Calculated properties

Cu2InAlS4 (I-42m) by r²SCAN+D3(BJ)-ATM → directional harmonic mean hole mass ⟨1/m<sub>h</sub>*⟩⁻¹ 0.532 m0
CaAc2O4 (I4/mmm) by N12 → enthalpy of formation -2.94 eV atom⁻¹
huntite-type lanthanum iron borate by r²SCAN+U → mass per unit volume 4.36 g/cm^3, energy above the lowest-energy combination of other phases 15 meV/atom
AgCu<sub>3</sub>Cr<sub>4</sub>O<sub>12</sub> (#204) by r²SCAN+U → principal component of the electric field gradient at the silver site 1.17 ×10²¹ V/m², quadrupole asymmetry parameter for silver 0.89, principal component of the electric field gradient at the copper site -13.3 ×10²¹ V/m², quadrupole asymmetry parameter for copper 0.13, modulus of the copper nuclear quadrupole coupling e²Qq/h 70.9 MHz, highest NQR transition frequency for Cu 35.5 MHz
La<sub>2</sub>Pd<sub>3</sub>AgSb<sub>4</sub> (#115) by r2SCAN → CIELAB lightness L* 76, CIE a* -1, color parameter b* 1, chroma (C*<sub>ab</sub>) 1
Zr<sub>3</sub>Ti<sub>2</sub>Si<sub>3</sub> (#193) by r2SCAN → modulus of the titanium nuclear quadrupole coupling e²Qq/h 2.42 MHz, highest NQR transition frequency for Ti 0.518 MHz, principal component of the electric field gradient at the silicon site 2.99 ×10²¹ V/m², quadrupole asymmetry parameter for silicon 0.00
chalcopyrite MgSiP2 (I-42d) by AM05 → volume 21.0 A^3/atom [experiment: volume = 20.65 Å³/atom (diffraction)]
MgAg<sub>5</sub> (#38) by r2SCAN → enthalpy of formation -0.06 eV atom⁻¹
Ca<sub>14</sub>HgZnO<sub>16</sub> (#123) by HSE06 → net magnetic moment μ 0.00 μB per atom
Au2CuIn (P4/mmm) by r²SCAN+SOC (remark: doubtful: it includes the strain energy of another functional's geometry) → enthalpy of formation -0.09 eV atom⁻¹
beta-silver bismuth selenide by HSE06+SOC → undoped conductivity σ along lattice vector a divided by scattering time τ at 300 K 0.0020 ×10¹⁸ per Ω m s, undoped conductivity σ along lattice vector a divided by scattering time τ at 600 K 0.28 ×10¹⁸ per Ω m s, undoped conductivity σ along lattice vector a divided by scattering time τ at 900 K 1.9 ×10¹⁸ per Ω m s, intrinsic c-axis conductivity normalised by the relaxation time τ at 300 K 0.00099 ×10¹⁸ per Ω m s, intrinsic c-axis conductivity normalised by the relaxation time τ at 600 K 0.13 ×10¹⁸ per Ω m s, intrinsic c-axis conductivity normalised by the relaxation time τ at 900 K 0.92 ×10¹⁸ per Ω m s
ScInS<sub>2</sub> (#194) by r2SCAN → modulus of rigidity 30.5 GPa, Young's modulus (Y) 76.6 GPa, Poisson's ratio (μ) 0.25, mass per unit volume 4.13 g/cm^3, bulk modulus B 52.0 GPa, A<sub>U</sub> 0.18
NiAu2F8 (C2) by r²SCAN+U+rVV10 → principal component of the electric field gradient at the nickel site 3.30 ×10²¹ V/m², quadrupole asymmetry parameter for nickel 0.11, modulus of the nickel nuclear quadrupole coupling e²Qq/h 12.9 MHz, highest NQR transition frequency for Ni 6.47 MHz
La<sub>4</sub>As<sub>3</sub> (#220) by r2SCAN → modulus of rigidity 31 GPa, Young's modulus (Y) 81 GPa
Ba<sub>4</sub>RhNBr<sub>2</sub> (#10) by r²SCAN+rVV10 → electron DOS mass m<sub>de</sub> 0.67 m0, CB effective density of states at 300 K 1.4e+19 per cm³, gap to the next-higher conduction band 1.19 eV, hole effective mass m<sub>p</sub>* 1.2 m0, hole DOS mass m<sub>dh</sub> 1.8 m0, N<sub>v</sub> at 300 K 6e+19 per cm³
C<sub>6</sub>H<sub>6</sub>CuN<sub>2</sub>O<sub>4</sub> (#15) by r²SCAN+rVV10 → elastic constant C<sub>46</sub> 6.2 GPa